Calculated properties

Experimentally, InNaO2 (R-3m) has a band gap of 3.85 eV (powder, diffuse reflectance). G0W0@r2SCAN predicts that InNaO2 (space group R-3m) has a G0W0-corrected r2SCAN minimum direct band gap of 4.32 eV and a lowest direct bandgap relative to the fundamental bandgap (one-shot GW from r2SCAN) of 0.08 eV. G0W0@r2SCAN predicts that O4SiZr (space group I41/amd) (start: r²SCAN) has a G0W0-corrected r2SCAN minimum direct band gap of 7.59 eV and a lowest direct bandgap relative to the fundamental bandgap (one-shot GW from r2SCAN) of 0.28 eV. G0W0@r2SCAN gives Cd2MgSe3 (space group Imm2) (start: r²SCAN) a G0W0-corrected r2SCAN minimum direct band gap of 2.53 eV and a lowest direct bandgap relative to the fundamental bandgap (one-shot GW from r2SCAN) of 0.00 eV.